DFT results

formula, space group, system, functional, result, observed
LuS2, C2/m, -, r²SCAN, lowest optical phonon frequency at Γ (imaginary shown as negative) 68.46 1/cm; average ε∞ 6.476; polarization-averaged long-wavelength refractive index 2.545, -
NbTi2InB, P4/mmm, -, HISS, lowest optical phonon frequency at Γ (imaginary shown as negative) 136.4 1/cm, -
MgYAlPb2, P3m1, -, r²SCAN, lowest optical phonon frequency at Γ (imaginary shown as negative) 59.04 1/cm, -
Ti2Rh2AsP, P-4m2, -, SevenNet-0 (machine-learned potential), lowest optical phonon frequency at Γ (imaginary shown as negative) 53.01 1/cm, -
K2Cu, P6/mmm, -, HSE, lowest optical phonon frequency at Γ (imaginary shown as negative) -52.79 1/cm, -
2H-MoTe2, P63/mmc, -, optB88-vdW, lowest optical phonon frequency at Γ (imaginary shown as negative) 20.21 1/cm, -
Zn4As2IBr, I-4, -1.6% biaxial strain in the (100) plane, GGA-PBEsol, lowest optical phonon frequency at Γ (imaginary shown as negative) 36.56 1/cm, -
InAl3P3Bi, P3m1, at 4.5 GPa, r²SCAN, lowest optical phonon frequency at Γ (imaginary shown as negative) 35.80 1/cm, -
K2AlO2F, P-3m1, -, GGA-PBEsol, lowest optical phonon frequency at Γ (imaginary shown as negative) 115.1 1/cm, -
LaInTe2, R3m, +2% uniaxial strain along [11-20], GGA-PBEsol, lowest optical phonon frequency at Γ (imaginary shown as negative) 51.09 1/cm, -
MgHgSn2As3P, P1, +2.25% biaxial strain in the (001) plane, vdW-DF2, lowest optical phonon frequency at Γ (imaginary shown as negative) 33.77 1/cm, -
La3YO, Pm-3m, at 1 GPa, GGA-PBEsol, lowest optical phonon frequency at Γ (imaginary shown as negative) 90.84 1/cm, -
Nb2Ru, P-3m1, at 4 GPa, HSE, lowest optical phonon frequency at Γ (imaginary shown as negative) 188.1 1/cm, -
Nb5Sn, Cmmm, -, r²SCAN, lowest optical phonon frequency at Γ (imaginary shown as negative) 93.04 1/cm, -
ordered Zn0.5Hg0.5Te, P3m1, -, SevenNet-l3i5+D3(BJ) (machine-learned potential), lowest optical phonon frequency at Γ (imaginary shown as negative) 14.58 1/cm, -
NiZn8, I4/mmm, on the lattice of NiAg8, r²SCAN, lowest optical phonon frequency at Γ (imaginary shown as negative) 18.36 1/cm, -
Na2Cu2ZrTe4, C2/m, -, HSE, lowest optical phonon frequency at Γ (imaginary shown as negative) 12.70 1/cm, -
Ni3In2Sn, P6/mmm, -, GGA-PBEsol, "lowest optical phonon frequency at Γ (imaginary shown as negative) 85.40 1/cm; ab-plane electron-phonon resistivity at 300 K 18.02 μΩ cm; ρc (phonon-limited, 300 K) 4.665 μΩ cm; λe-ph 0.194; mean free path le of conduction electrons at 300 K 14.01 nm", -
Cu2SnCl6, R3, +1.5% biaxial strain in the (0001) plane, r2SCAN+D3(BJ), lowest optical phonon frequency at Γ (imaginary shown as negative) 64.08 1/cm, -
TiNb2RuN4, Pmm2, -, PET-OMAD-S (machine-learned potential), lowest optical phonon frequency at Γ (imaginary shown as negative) 134.2 1/cm, -
2H-WSe2, P63/mmc, +4.5% shear strain between [11-20] and [0001], rVV10, "lowest optical phonon frequency at Γ (imaginary shown as negative) 17.29 1/cm; κl,avg (300 K) 29.35 W/m·K; κL (⊥ c, 300 K) 43.06 W/m·K; Tr(κL)/3 at 300 K with zero isotopic mass variance 31.35 W/m·K", "unstrained WSe2 (P63/mmc): thermal conductivity 40 W/(m K) (in the basal plane, 295 K, time-domain thermoreflectance)"
Lu3C, Immm, -, HSE, lowest optical phonon frequency at Γ (imaginary shown as negative) 94.17 1/cm, -
MgAl2Se4, I-42m, -, GGA-PBEsol, "lowest optical phonon frequency at Γ (imaginary shown as negative) 85.44 1/cm; average ε∞ 5.754; κl,avg (300 K) 9.592 W/m·K; κL (⊥ c, 300 K) 11.80 W/m·K; lattice thermal conductivity in the c direction at 300 K 5.170 W/m·K; Tr(κL)/3 at 300 K with zero isotopic mass variance 10.03 W/m·K", -
Ag2CdSnSe3Te, Cm, -, N12, lowest optical phonon frequency at Γ (imaginary shown as negative) 28.98 1/cm, -